First-principles data

CdZn4Se4S (space group Imm2) / r2SCAN + spin-orbit coupling / r2SCAN gap with the coupling: 1.66 eV
C15H16N4O4 (space group C2221) / r2SCAN + spin-orbit coupling / r2SCAN gap with the coupling: 2.52 eV
RbGaH2AsO4F3 (space group C2/c) / r2SCAN + spin-orbit coupling / r2SCAN gap with the coupling: 5.30 eV
VO2F (space group P3_1) / r2SCAN + spin-orbit coupling / r2SCAN gap with the coupling: 2.38 eV
KAl(SeO4)2 (space group P-3) / r2SCAN + spin-orbit coupling / r2SCAN gap with the coupling: 4.53 eV
Rb2AgPS4 (space group P-1) / r2SCAN + spin-orbit coupling / r2SCAN gap with the coupling: 2.71 eV [measured: band gap 2.6 eV (298 K, diffuse reflectance)]
C4H4Li2O6 (space group P2_1/c) / r2SCAN + spin-orbit coupling / r2SCAN gap with the coupling: 4.42 eV
alpha-CdSO4 / r2SCAN + spin-orbit coupling / r2SCAN gap with the coupling: 4.00 eV
NaGaBr4 (space group Pnma) / r2SCAN + spin-orbit coupling / r2SCAN gap with the coupling: 3.98 eV
C8H14O2N2 (space group P-1) / r2SCAN + spin-orbit coupling / r2SCAN gap with the coupling: 4.98 eV
KBe2B3O7 (space group C2/c) / r2SCAN + spin-orbit coupling / r2SCAN gap with the coupling: 6.17 eV
NaCa2LaO4 (space group P2/m) / r2SCAN + spin-orbit coupling / r2SCAN gap with the coupling: 3.21 eV